r²SCAN+D4 predicts that sulfur dibromide (SBr2) (Cc, no. 9) has a mean atomic volume of 30.6 Å³/atom.

PBEsol predicts that lead titanate (PbTiO3) (P4mm, no. 99) has a mean atomic volume of 12.5 Å³/atom. Experiment gives PbTiO3 (P4mm) a volume of 12.66 Å³/atom (90 K, diffraction).

LDA predicts that fcc palladium has a mean atomic volume of 14.1 Å³/atom. As measured, it has a volume of 14.75 Å³/atom (diffraction).

HSEsol gives MgCdSe2 (P3m1, no. 156) a mean atomic volume of 26.9 Å³/atom.

SevenNet-l3i5 (machine-learned potential) predicts that NaLi2Sb (Fm-3m, no. 225) has a mean atomic volume of 20.0 Å³/atom.

r2SCAN gives Eu3FeO6 (Cmc2_1, no. 36) a mean atomic volume of 14.1 Å³/atom.

PBE predicts that Cd4TeSe3 (P-43m) has a mean atomic volume of 31.4 Å³/atom.

PBE predicts that Cu5Al2B3S10 (C2, no. 5) has a mean atomic volume of 16.0 Å³/atom.

HSEsol gives sodium yttrium sulfide (NaYS2) (R-3m, no. 166) a mean atomic volume of 22.1 Å³/atom. When it is measured, the volume is 22.49 Å³/atom (302 K, diffraction).

PBE predicts that Gd3Sc3Pd2Ge (P-62m, no. 189) has a mean atomic volume of 23.5 Å³/atom.

PBE predicts that KCr5Te8 (C2/m, no. 12) has a mean atomic volume of 27.2 Å³/atom.

PBE+D3(BJ) predicts that barium carbonate (BaCO3) (R3m, no. 160) (+3% [0001] uniaxial strain) has a mean atomic volume of 15.4 Å³/atom. As measured, unstrained BaCO3 (Pnma) has a volume of 15.23 Å³/atom (298 K, diffraction).